First-principles data

Calculations on F1 Li1 [Pm3̄m, no. 221] with r2SCAN yield a density of 2.70 g/cm³ and a cohesive energy of 4.09 eV/atom. As measured, F1 Li1 (Fm-3m) has a density of 2.63 g/cm³ (given as specific gravity) and a cohesive energy of 202.11 kcal/mol (single crystal, 0 K).

With r2SCAN, we obtain for face-centered cubic Pt a volume of 15.3 Å³ per atom. In experiments on it, the volume is 15.09 Å³/atom (diffraction).

Calculations on zinc-blende CrAs with r2SCAN yield a density of 4.69 g/cm³, an energy above competing phases of 399 meV/atom, a cohesive energy of 3.18 eV/atom and a states at Fermi level of 0.38 per eV per atom. Measurements on CrAs (B31 (MnP type), Pnma) find a density of 6.81 g/cm³.

Calculations on TiAl2 [P-3m1] with EAM (force field) yield a volume of 17.3 Å³ per atom. Measurements on TiAl2 (Cmmm) find a volume of 16.09 Å³/atom (diffraction).

With r2SCAN, we obtain for La1 Li1 Si3 [I4mm, no. 107] a density of states within about 0.2 eV of the Fermi level of 0.332 states/eV per atom, a Drude plasma energy (mean over directions) of 5.880 eV, a Drude plasma energy (in the basal plane) of 7.040 eV, a Drude plasma energy (along c) of 2.150 eV, a resistivity times mean free path, ρλ (mean over directions) of 13.16 10⁻¹⁶ Ω m² and a resistivity times mean free path, ρλ (in the basal plane) of 9.352 10⁻¹⁶ Ω m².

Calculations on rock-salt ZrC [Fm3̄m, no. 225] with PET-OMAD-S (machine-learned potential) yield a volume of 12.7 Å³ per atom. Experiment gives it a volume of 12.98 Å³/atom (298 K, diffraction).

Calculations on KNb2O5 [Cmmm] with r2SCAN yield a magnetic moment of 0.00 μB per atom.

Calculations on WN2 [Fd-3m] (+4.5% uniaxial strain along [001], other dimensions held) with PBE yield a lowest optical phonon at the zone centre (negative if imaginary) of 153.7 cm⁻¹.